formula  symmetry  case  method  remark  result  expt.
AgMnTi₂  P4/mmm  -  DFT (r2SCAN)  -  principal component of the electric field gradient at the titanium site 1.04 ×10²¹ V/m²; ηQ(Ti) 0.00; magnitude of the Ti quadrupole coupling constant 6.19 MHz; Ti NQR frequency ν_NQR (highest line) 1.33 MHz; principal component of the electric field gradient at the manganese site 2.76 ×10²¹ V/m²; ηQ(Mn) 0.00  -
AgPd(SO4)2  C2/m  -  DFT (r2SCAN)  -  m*_DOS (electrons) 3.2 m_e; effective DOS Nc (T = 300 K) 1.5e+20 per cm³; energy offset of the next same-spin conduction band 0.51 eV; hole eff. mass 1.7 m_e; mh* (DOS) 2.9 m_e; effective density of states in the valence band at 300 K 1.3e+20 per cm³  -
Na₃OS₃V  Cmc2₁  -  DFT (r2SCAN)  -  average Bader volume per Na atom 9.4 Å3; average Bader volume per V atom 9.2 Å3; average Bader volume per O atom 18.4 Å3; average Bader volume per S atom 37.4 Å3  -
RuWZn  P4/nmm  -  DFT (r2SCAN)  -  interband ε2 averaged over 800–2500 nm 27  -
AsLiSn  R3̄m  -  hybrid DFT (HSE06)  -  calculated Eg 0.00 eV  -
Ca2CoNi3As4  P-4m2  -  DFT (r2SCAN)  -  magnetization M 0.19 μB/atom  -
SSc  P6₃/mmc  -  DFT (r2SCAN)  -  unscreened free-carrier plasma energy ħω_p 2.81 eV; lowest principal unscreened plasma frequency 1.84 eV; ħω of the lowest plasmon 2.94 eV; width of the transparent region above the plasmon frequency 0.00 eV; −ε′/ε″ (633 nm) 1.1; solar absorptance of an opaque sample 37 %  -
B₃ErMo  P2₁/m  -  DFT (r2SCAN)  -  volume-specific absorption cross-section σ_abs/V of a small sphere in H₂O (400–700 nm) 15 μm²/μm³; volume-specific absorption cross-section σ_abs/V of a small sphere in H₂O (700–1350 nm) 5.6 μm²/μm³  -
Cu₃PtSr₄  Pmm2  -  DFT (r2SCAN)  -  optical reflectivity R at 450 nm 43 %; optical reflectivity R at 550 nm 54 %; optical reflectivity R at 633 nm 55 %; optical reflectivity R at 650 nm 55 %  -
Cu₂Si₂Th  I4/mmm  -  DFT (r2SCAN)  -  volume-specific absorption cross-section σ_abs/V of a small sphere in H₂O (400–700 nm) 11 μm²/μm³; volume-specific absorption cross-section σ_abs/V of a small sphere in H₂O (700–1350 nm) 5.5 μm²/μm³  -
Ge₂Pt  Fm3̄m  spin-paired calculation  DFT (r2SCAN)  -  bulk modulus K 130 GPa  -
Ca₂CuO₈P₂  P1̄  -  DFT (r2SCAN)  -  volume per atom 13.0 Å³/atom  -
In₃Ti₄Zn  P4/mmm  -  DFT (r2SCAN)  -  principal component of the electric field gradient at the zinc site -4.95 ×10²¹ V/m²; ηQ(Zn) 0.00; magnitude of the Zn quadrupole coupling constant 14.6 MHz; Zn NQR frequency ν_NQR (highest line) 4.38 MHz  -
B₂Ni  P6/mmm  -  DFT (r2SCAN)  -  ρ_calc 5.66 g/cc; cohesion energy 5.53 eV atom⁻¹  -
BaBeF₄  Pnma  -  DFT (r2SCAN)  -  volume per atom 13.7 Å³/atom  volume 13.59 Å³/atom (diffraction)
AuSn₃Sr  Cmmm  -  DFT (r2SCAN)  -  bandgap calculated with spin–orbit coupling (SOC) 0.00 eV  -
GeMgMn  P4/nmm  -  DFT (r2SCAN)  -  phonon cutoff frequency 287 cm^-1; DOS-weighted average phonon frequency ωav 180 cm^-1; Debye characteristic temperature from the first moment of the phonon spectrum 344 K; largest gap in the phonon spectrum 0 cm^-1; zero-point vibrational energy 33.4 meV atom⁻¹; cV(298 K) 0.461 kJ/(kg K)  -
BrPSe  P2₁/c  -  r²SCAN+rVV10  -  minimum P–Se interatomic distance 2.28 Å; minimum P–Br interatomic distance 2.30 Å  -
O₆Pb₂TiZr  R3m  Pb-site Bi (Bi_Pb), 3a position with (x, y, z) = (0, 0, 0.5)  hybrid DFT (HSE06)  -  E_ZPL (hole capture, initial charge 0) 3.20 eV; avg. phonon energy (h⁺ capture at q = 0) 79 meV; free-to-bound emission peak (radiative hole capture, initial q = 0) 2.23 eV  -
Mo₂Na₃O₆Tb  C2/m  -  r²SCAN+U  -  volume per atom 12.4 Å³/atom  -
BrIO₂Y₂  P4mm  neutral I-on-Br antisite defect (I_Br), vs. pure elements, 48 atoms/cell  HSE06+D3(BJ)  doubtful: it includes the strain energy of another functional's geometry  ΔEf 0.36 eV  -
SrPb4Se5  I4/mmm  temperature: 600, bands: hse06, carriers: electrons, doping: 19  phonons at Γ and the response to a field (r²SCAN+rVV10)  -  static relative permittivity supplied to AMSET 124.2; effective polar-mode energy Epo 18 meV  -
F₆Ga₃O₆RbSe₂  P6₃mc  T/K = 300  DFT (r2SCAN)  -  median speed of heat-carrying phonons along the highest-κ direction 1.4 km s⁻¹; median relaxation time of heat-carrying phonons along the highest-κ direction 2.0 ps  -
GaMg₂SrZn  I4mm  -  DFT (r2SCAN)  -  strontium 4d density of states at the Fermi energy per eV per strontium atom 0.94; zinc 3d density of states at the Fermi energy per eV per zinc atom 0.009; gallium 4s density of states at the Fermi energy per eV per gallium atom 0.035; gallium 4p density of states at the Fermi energy per eV per gallium atom 1.15  -
LuBiTe3  R3m  -  r²SCAN+rVV10  -  ΔE_hull 23 meV atom⁻¹; cohesion energy 3.82 eV atom⁻¹; ρ_calc 7.57 g/cc; formation energy E_f calculated with spin–orbit coupling (SOC) -0.846 eV atom⁻¹  -
Sc3PdAu2In3  P-62m  -  DFT (r2SCAN)  -  unscreened free-carrier plasma energy ħω_p 3.16 eV; lowest principal unscreened plasma frequency 1.46 eV; ħω of the lowest plasmon 11.88 eV; solar absorptance of an opaque sample 45 %; fraction of daylight transmitted by a 10-nm-thick film 24 %; spectral width of the indefinite-permittivity range 0.36 eV  -
A-site-ordered perovskite BaLaCo2O6  P4/mmm  -  DFT (r2SCAN)  -  calculated Eg 0.00 eV  -
Mg3(AsO4)2  P21/c  -  hybrid DFT (HSE06)  -  calculated Eg (direct) 6.00 eV; bandgap calculated with spin–orbit coupling (SOC) 5.98 eV  -
In7S10  R32  at 600 K  r²SCAN+rVV10  -  phonon thermal conductivity in the a direction inside one 100 nm grain 0.42 W/(m·K); single-grain lattice thermal conductivity κl (b axis, 100 nm grain) 0.42 W/(m·K); lattice thermal conductivity κL of an individual 100 nm crystallite along the c axis 0.69 W/(m·K)  -
Ba₂GeSe₂Te₂  P2₁/m  H in an interstitial position (Hᵢ)  r²SCAN+rVV10 with HSE06 band edges  further charges may be stable  transition level ε(+/-) measured from the VBM 0.82 eV; transition level ε(+/-) measured down from the CBM 0.73 eV  -
AlCu₂Zn₈  C2/m  -  DFT (r2SCAN)  -  unscreened free-carrier plasma energy ħω_p 8.61 eV; lowest principal unscreened plasma frequency 6.67 eV; ħω of the lowest plasmon 12.49 eV; −ε′/ε″ (633 nm) 1.9; solar absorptance of an opaque sample 15 %; fraction of daylight transmitted by a 10-nm-thick film 19 %  -
C₇Ti₃W₄(011̄8) slab  R3̄m  -  DFT (r2SCAN)  -  work function 4.07 eV  -